Computed values

compound	space group	system	method	remark	result	experiment
Al4S4BrClI2	P1, no. 1	-	r2SCAN+D3(BJ)-ATM	-	formation enthalpy -1.30 eV atom⁻¹	-
PdMo13S26	R3, no. 146	-	r2SCAN+rVV10	-	formation enthalpy -0.94 eV atom⁻¹	-
HfCu4Be	R3m, no. 160	-	r²SCAN	-	electronic DOS at the Fermi energy 0.068 per eV per atom	-
Ho7PtI12	R-3	-	HSE06	4f moments left out	largest absolute integrated magnetization in any Ho atomic sphere 0.27 μB	-
AgAu8Zn6	R-3, no. 148	-	r²SCAN	-	ρλ product along the least favorable axis 16.8 ×10⁻¹⁶ Ω m²	-
VMn2Zn	P4/mmm, no. 123	-	r²SCAN	-	ρλ product along the least favorable axis 785 ×10⁻¹⁶ Ω m²	-
SrRh2Ga3	Cmcm, no. 63	-	r²SCAN	-	elastic tensor component C44 61.8 GPa; elastic tensor component C55 38.2 GPa; elastic tensor component C66 40.3 GPa	-
β-Si3N4	P63/m, no. 176	Hf on the Si site complexed with Al on the Si site (Hf_Si–Al_Si)	r²SCAN	-	pair binding energy for (Al_Si–Hf_Si)^{×} from Al_Si^{×} + Hf_Si^{×} (isolated defects minus complex) 0.03 eV; pair binding energy for (Al_Si–Hf_Si)′ from Al_Si′ + Hf_Si^{×} (isolated defects minus complex) -0.03 eV	-
GaN	-	interstitial Be complexed with Fe on the Ga site (Be_i–Fe_Ga)	HSE06	-	pair binding energy for EF at the VBM (isolated defects minus complex) 0.19 eV; pair binding energy for EF at midgap (isolated defects minus complex) 0.58 eV; pair binding energy for EF at the CBM (isolated defects minus complex) 1.83 eV; pair binding energy for neutral defects (isolated defects minus complex) 2.27 eV	-
WAs2	C2/m, no. 12	+1% biaxial strain in the (001) plane, other dimensions held	r²SCAN	-	wavenumber of the lowest-lying optical phonon at the Brillouin zone centre (negative if imaginary) 116.9 1/cm	-
HfV2Pd9	I4/mmm, no. 139	-	r²SCAN	-	Fermi-level density of states g(EF) in the presence of SOC 0.36 per eV per atom	-
Ba2Mg3Ag	R-3m, no. 166	Zr on the Ba site (Zr_Ba), 1 in 8	SOGGA	-	DOS near EF (about ±0.4 eV) 0.893 states/eV per atom	-
GeO2	Ama2, no. 40	holes	HSE06 + spin-orbit coupling	The holes are so heavy that they may hop rather than move in bands, which the calculation assumes	peak τ-scaled power factor σS²/τ at 900 K 9.3 ×10¹⁰ W/(m K² s)	-
RbAg2InBr6	R3, no. 146	-	r2SCAN+rVV10 shifted to the HSE06 gap	-	n⊥c (λ = 589 nm) 2.06; refractive index along the c axis at 589 nm 2.07	-
P63/mmc BN(0001) on Fm-3m MgS(100)	-	-	r2SCAN+rVV10	-	interface separation energy 0.324 J m⁻²; d_min (film–substrate) 3.47 Å; interface dipole -0.238 eV	-
La3GdO	Pm-3m, no. 221	-	r2SCAN+rVV10	-	volume-normalized absorption cross section of a small nanosphere in water (400–700 nm) 20 μm²/μm³; volume-normalized absorption cross section of a small nanosphere in water (700–1350 nm) 4.2 μm²/μm³	-
TlClO3	R3m, no. 160	-	r2SCAN + spin-orbit coupling	-	valence-band spin-splitting energy 0.00 meV; spin splitting ΔCB 34 meV; conduction-band spin-splitting coefficient α 0.17 eV Å	-
(11-20) Mg2Cd2Se3Te surface	R3m, no. 160	8.7 Å film	GGA-PBEsol	-	conduction band minimum below the vacuum level 3.94 eV	-
(001) Na2TiO3 surface	C2/c, no. 15	7.5 Å film	LAK	-	conduction band minimum below the vacuum level 1.46 eV	-
rock-salt CdO	-	-	r2SCAN+D3(BJ)	-	density ρ 8.181 g cm⁻³; average nearest-neighbor distance ⟨dNN⟩ 2.353 Å; length of lattice vector a 4.706 Å; Cd-site bond length averaged over the 4 nearest neighbours 2.353 Å	density 8.192 g/cm³ (cubic), a = 4.69 Å (sodium chloride structure, 298 K)
Y2MnPt3Si4	P-4m2, no. 115	-	r²SCAN	-	G-modulus 61.7 GPa; Young modulus 162 GPa; Poisson's ratio (μ) 0.32; density ρ 9.05 g cm⁻³; K 147 GPa; universal anisotropic index 0.29	-
In5As4Sb	R3m, no. 160	+1.5% uniaxial strain along [11-20], other dimensions held	PET-MAD-S 1.6 (machine-learned potential)	-	wavenumber of the lowest-lying optical phonon at the Brillouin zone centre (negative if imaginary) 29.19 1/cm	-
CsSmGeS4	P212121, no. 19	-	r2SCAN+rVV10	-	mh* (∥ b) 0.36 mₑ; m*h,a 4.5 mₑ; mh* (∥ c) 29 mₑ	-
BaCe2ZnS5	I4/mcm, no. 140	-	r²SCAN	-	G-modulus 35.9 GPa; Young modulus 90.3 GPa; Poisson's ratio (μ) 0.26; density ρ 4.98 g cm⁻³; K 62.2 GPa; universal anisotropic index 0.05	-
NbMoC	Fdd2, no. 43	-	r²SCAN	-	absorptive part of the interband relative permittivity at 0.5 eV 68; absorptive part of the interband relative permittivity at 0.75 eV 45; absorptive part of the interband relative permittivity at 1 eV 34; absorptive part of the interband relative permittivity at 1.25 eV 30; absorptive part of the interband relative permittivity at 1.5 eV 27; absorptive part of the interband relative permittivity at 2 eV 24	-
RhGe2	Fm-3m	-	AM05	-	formation enthalpy -0.35 eV atom⁻¹	-
Y3Ru	Cmcm, no. 63	-	r²SCAN	-	electronic DOS at the Fermi energy 0.94 per eV per atom	-
TmCu3I6	P-31m	(10-12) surface	r²SCAN	-	surface formation energy 0.16 J m⁻²	-
InCl3	C2/m, no. 12	-	r2SCAN and r2SCAN+rVV10	-	ε_inf 3.16; ionic dielectric constant 2.73; index of refraction (n) 1.78; refractive index anisotropy (Δn) 0.109; electronic zero-frequency reflectivity R(0) 0.078; high-frequency polarizability α∞ 10.5 Å³ per formula unit	-
CoIn2	P4/mmm, no. 123	-	BEEF-vdW	-	volume 20.2 Å³ per atom	CoIn2 (Fddd): volume 18.46 Å³/atom (diffraction)
ScPt5Sb	P4/mmm	at 4.5 GPa	r2SCAN+D3(BJ)	-	DOS near EF (about ±0.2 eV) 0.140 states/eV per atom	-
AgAlGeTe4	I-4, no. 82	-	HSE06	-	computed minimum direct band gap 1.80 eV; computed SOC-corrected band gap 1.02 eV; density ρ 5.37 g cm⁻³; E_compound − E_competing phases 1 meV atom⁻¹	-